CuGa6 in Cmcm by r²SCAN => unscreened free-carrier plasma energy ħω_p 7.34 eV, lowest unscreened intraband plasma energy over electric-field directions 6.32 eV, lowest plasmon excitation energy 14.15 eV, Q_LSP (−ε′/ε″) at 633 nm 1.2, solar absorptivity of the opaque material 16 %, luminous transmittance T_lum for a 10 nm thin film 10 %
Mg6Ag5Al in Immm by r²SCAN => unscreened free-carrier plasma energy ħω_p 7.02 eV, lowest unscreened intraband plasma energy over electric-field directions 6.68 eV, lowest plasmon excitation energy 9.27 eV, Q_LSP (−ε′/ε″) at 633 nm 1.1, solar absorptivity of the opaque material 20 %, luminous transmittance T_lum for a 10 nm thin film 18 %
TaNiZn in Pmma by r²SCAN => unscreened free-carrier plasma energy ħω_p 4.32 eV, lowest unscreened intraband plasma energy over electric-field directions 2.23 eV, lowest plasmon excitation energy 16.99 eV, solar absorptivity of the opaque material 41 %, luminous transmittance T_lum for a 10 nm thin film 19 %, width of the photon-energy range with hyperbolic dispersion 0.00 eV
HgBiSb in P2_1/m by r2SCAN+rVV10 => unscreened free-carrier plasma energy ħω_p 2.51 eV, lowest unscreened intraband plasma energy over electric-field directions 2.40 eV, lowest plasmon excitation energy 0.52 eV, photon-energy span of the clear window above the plasmon 0.12 eV, solar absorptivity of the opaque material 51 %, luminous transmittance T_lum for a 10 nm thin film 14 %
Ti3CSbN in P-3m1 by r²SCAN => unscreened free-carrier plasma energy ħω_p 4.83 eV, lowest unscreened intraband plasma energy over electric-field directions 3.53 eV, lowest plasmon excitation energy 16.03 eV, Q_LSP (−ε′/ε″) at 633 nm 0.59, solar absorptivity of the opaque material 37 %, luminous transmittance T_lum for a 10 nm thin film 34 %
Ba2Au3In4Sn in P-4m2 by r²SCAN => unscreened free-carrier plasma energy ħω_p 4.22 eV, lowest unscreened intraband plasma energy over electric-field directions 3.01 eV, lowest plasmon excitation energy 10.42 eV, Q_LSP (−ε′/ε″) at 633 nm 0.43, solar absorptivity of the opaque material 38 %, luminous transmittance T_lum for a 10 nm thin film 31 %
ScPd3Sn in Cmcm by r²SCAN => unscreened free-carrier plasma energy ħω_p 4.72 eV, lowest unscreened intraband plasma energy over electric-field directions 3.21 eV, lowest plasmon excitation energy 12.00 eV, solar absorptivity of the opaque material 45 %, luminous transmittance T_lum for a 10 nm thin film 32 %, width of the photon-energy range with hyperbolic dispersion 0.00 eV
NbNi9Ga2 in P4/mmm by r²SCAN => unscreened free-carrier plasma energy ħω_p 2.51 eV, lowest unscreened intraband plasma energy over electric-field directions 2.24 eV, lowest plasmon excitation energy 17.29 eV, Q_LSP (−ε′/ε″) at 633 nm 0.33, solar absorptivity of the opaque material 35 %, luminous transmittance T_lum for a 10 nm thin film 17 %
Au2Zn2Sn in I4/mmm by r²SCAN => unscreened free-carrier plasma energy ħω_p 6.95 eV, lowest unscreened intraband plasma energy over electric-field directions 5.12 eV, lowest plasmon excitation energy 10.39 eV, Q_LSP (−ε′/ε″) at 633 nm 0.97, solar absorptivity of the opaque material 23 %, luminous transmittance T_lum for a 10 nm thin film 19 %
MgPdZnIn in Pmmm by r²SCAN => unscreened free-carrier plasma energy ħω_p 7.75 eV, lowest unscreened intraband plasma energy over electric-field directions 7.04 eV, lowest plasmon excitation energy 12.57 eV, Q_LSP (−ε′/ε″) at 633 nm 1.2, solar absorptivity of the opaque material 25 %, luminous transmittance T_lum for a 10 nm thin film 26 %
Ba2TmReO6 in Fm-3m by r²SCAN => unscreened free-carrier plasma energy ħω_p 1.86 eV, lowest plasmon excitation energy 0.93 eV, photon-energy span of the clear window above the plasmon 2.52 eV, solar absorptivity of the opaque material 83 %, luminous transmittance T_lum for a 10 nm thin film 96 %, average interband ε₂ between 800 and 2500 nm 0.13
Hf2ZrAs in Cmcm by r²SCAN => unscreened free-carrier plasma energy ħω_p 3.24 eV, lowest unscreened intraband plasma energy over electric-field directions 2.09 eV, lowest plasmon excitation energy 18.48 eV, solar absorptivity of the opaque material 47 %, luminous transmittance T_lum for a 10 nm thin film 22 %, width of the photon-energy range with hyperbolic dispersion 0.06 eV
AgZn5Al6 in Cmmm by r²SCAN => unscreened free-carrier plasma energy ħω_p 10.04 eV, lowest unscreened intraband plasma energy over electric-field directions 9.61 eV, lowest plasmon excitation energy 14.51 eV, Q_LSP (−ε′/ε″) at 633 nm 1.1, solar absorptivity of the opaque material 13 %, luminous transmittance T_lum for a 10 nm thin film 13 %
La2ScZrP4 in P2/m by r²SCAN => unscreened free-carrier plasma energy ħω_p 3.74 eV, lowest unscreened intraband plasma energy over electric-field directions 3.66 eV, lowest plasmon excitation energy 0.95 eV, photon-energy span of the clear window above the plasmon 0.09 eV, solar absorptivity of the opaque material 61 %, luminous transmittance T_lum for a 10 nm thin film 35 %
Sc2NiSn2 in C2/m by r²SCAN => unscreened free-carrier plasma energy ħω_p 2.64 eV, lowest unscreened intraband plasma energy over electric-field directions 2.26 eV, lowest plasmon excitation energy 14.64 eV, solar absorptivity of the opaque material 49 %, luminous transmittance T_lum for a 10 nm thin film 29 %, width of the photon-energy range with hyperbolic dispersion 0.00 eV
Y2Au3Zn in Fmmm by r²SCAN => unscreened free-carrier plasma energy ħω_p 4.78 eV, lowest unscreened intraband plasma energy over electric-field directions 4.24 eV, lowest plasmon excitation energy 12.30 eV, Q_LSP (−ε′/ε″) at 633 nm 0.72, solar absorptivity of the opaque material 33 %, luminous transmittance T_lum for a 10 nm thin film 41 %
Pd2Si in R-3m by r²SCAN => unscreened free-carrier plasma energy ħω_p 6.15 eV, lowest unscreened intraband plasma energy over electric-field directions 5.64 eV, lowest plasmon excitation energy 18.67 eV, Q_LSP (−ε′/ε″) at 633 nm 0.17, solar absorptivity of the opaque material 39 %, luminous transmittance T_lum for a 10 nm thin film 31 % [measured: Pd2Si (P-62m): plasma energy = 2.8 eV (Drude fit to optical constants)]
TiPdZnIn in F-43m by r²SCAN => unscreened free-carrier plasma energy ħω_p 4.14 eV, lowest plasmon excitation energy 12.96 eV, solar absorptivity of the opaque material 50 %, luminous transmittance T_lum for a 10 nm thin film 35 %, average interband ε₂ between 800 and 2500 nm 22
YNiCu4 in P-6m2 by r²SCAN => unscreened free-carrier plasma energy ħω_p 4.74 eV, lowest unscreened intraband plasma energy over electric-field directions 4.00 eV, lowest plasmon excitation energy 12.60 eV, Q_LSP (−ε′/ε″) at 633 nm 0.41, solar absorptivity of the opaque material 31 %, luminous transmittance T_lum for a 10 nm thin film 27 %
SrAg4In8 in I4/mmm by r²SCAN => unscreened free-carrier plasma energy ħω_p 5.26 eV, lowest plasmon excitation energy 10.80 eV, Q_LSP (−ε′/ε″) at 633 nm 0.95, solar absorptivity of the opaque material 22 %, luminous transmittance T_lum for a 10 nm thin film 16 %, width of the photon-energy range with hyperbolic dispersion 0.00 eV
YRh2Ge2 in P4/nmm by r²SCAN => unscreened free-carrier plasma energy ħω_p 4.31 eV, lowest unscreened intraband plasma energy over electric-field directions 3.14 eV, lowest plasmon excitation energy 17.75 eV, Q_LSP (−ε′/ε″) at 633 nm 0.27, solar absorptivity of the opaque material 41 %, luminous transmittance T_lum for a 10 nm thin film 35 %
Hf2Pt2Cu2InAl in P-4m2 by r²SCAN => unscreened free-carrier plasma energy ħω_p 3.32 eV, lowest unscreened intraband plasma energy over electric-field directions 3.13 eV, lowest plasmon excitation energy 14.07 eV, Q_LSP (−ε′/ε″) at 633 nm 0.18, solar absorptivity of the opaque material 49 %, luminous transmittance T_lum for a 10 nm thin film 34 %
TiSb2 in I4/mcm by r²SCAN => unscreened free-carrier plasma energy ħω_p 1.63 eV, lowest plasmon excitation energy 17.48 eV, solar absorptivity of the opaque material 45 %, luminous transmittance T_lum for a 10 nm thin film 16 %, width of the photon-energy range with hyperbolic dispersion 0.00 eV, average interband ε₂ between 800 and 2500 nm 28
ScHfIrPd in F-43m by r²SCAN => unscreened free-carrier plasma energy ħω_p 4.99 eV, lowest plasmon excitation energy 12.71 eV, Q_LSP (−ε′/ε″) at 633 nm 0.67, solar absorptivity of the opaque material 42 %, luminous transmittance T_lum for a 10 nm thin film 50 %, average interband ε₂ between 800 and 2500 nm 34
ZrTiNi4 in F-43m by r²SCAN => unscreened free-carrier plasma energy ħω_p 3.06 eV, lowest plasmon excitation energy 10.12 eV, Q_LSP (−ε′/ε″) at 633 nm 0.51, solar absorptivity of the opaque material 34 %, luminous transmittance T_lum for a 10 nm thin film 21 %, average interband ε₂ between 800 and 2500 nm 61
HfGa in Cmcm by r²SCAN => unscreened free-carrier plasma energy ħω_p 4.42 eV, lowest unscreened intraband plasma energy over electric-field directions 3.16 eV, lowest plasmon excitation energy 15.54 eV, solar absorptivity of the opaque material 49 %, luminous transmittance T_lum for a 10 nm thin film 34 %, width of the photon-energy range with hyperbolic dispersion 0.00 eV
Sr2AuIn6 in P-3m1 by r²SCAN => unscreened free-carrier plasma energy ħω_p 4.94 eV, lowest unscreened intraband plasma energy over electric-field directions 4.50 eV, lowest plasmon excitation energy 10.95 eV, Q_LSP (−ε′/ε″) at 633 nm 0.74, solar absorptivity of the opaque material 29 %, luminous transmittance T_lum for a 10 nm thin film 28 %
Nb4CoGa in P4/mcc by r²SCAN => unscreened free-carrier plasma energy ħω_p 2.57 eV, lowest unscreened intraband plasma energy over electric-field directions 2.51 eV, lowest plasmon excitation energy 19.25 eV, Q_LSP (−ε′/ε″) at 633 nm 0.02, solar absorptivity of the opaque material 40 %, luminous transmittance T_lum for a 10 nm thin film 17 %
CaYZn10 in Pmmm by r²SCAN => unscreened free-carrier plasma energy ħω_p 5.26 eV, lowest unscreened intraband plasma energy over electric-field directions 4.39 eV, lowest plasmon excitation energy 11.55 eV, solar absorptivity of the opaque material 37 %, luminous transmittance T_lum for a 10 nm thin film 19 %, width of the photon-energy range with hyperbolic dispersion 0.00 eV
Mg3Rh2In in Cmmm by r²SCAN => unscreened free-carrier plasma energy ħω_p 4.73 eV, lowest unscreened intraband plasma energy over electric-field directions 3.39 eV, lowest plasmon excitation energy 13.52 eV, Q_LSP (−ε′/ε″) at 633 nm 0.24, solar absorptivity of the opaque material 42 %, luminous transmittance T_lum for a 10 nm thin film 36 %
TiCuZnIn in Pmmm by r²SCAN => unscreened free-carrier plasma energy ħω_p 3.19 eV, lowest unscreened intraband plasma energy over electric-field directions 2.92 eV, lowest plasmon excitation energy 13.56 eV, Q_LSP (−ε′/ε″) at 633 nm 0.00, solar absorptivity of the opaque material 45 %, luminous transmittance T_lum for a 10 nm thin film 37 %
Y3NiRh in P2_1/m by r²SCAN => unscreened free-carrier plasma energy ħω_p 2.50 eV, lowest unscreened intraband plasma energy over electric-field directions 2.16 eV, lowest plasmon excitation energy 12.53 eV, Q_LSP (−ε′/ε″) at 633 nm 0.01, solar absorptivity of the opaque material 44 %, luminous transmittance T_lum for a 10 nm thin film 25 %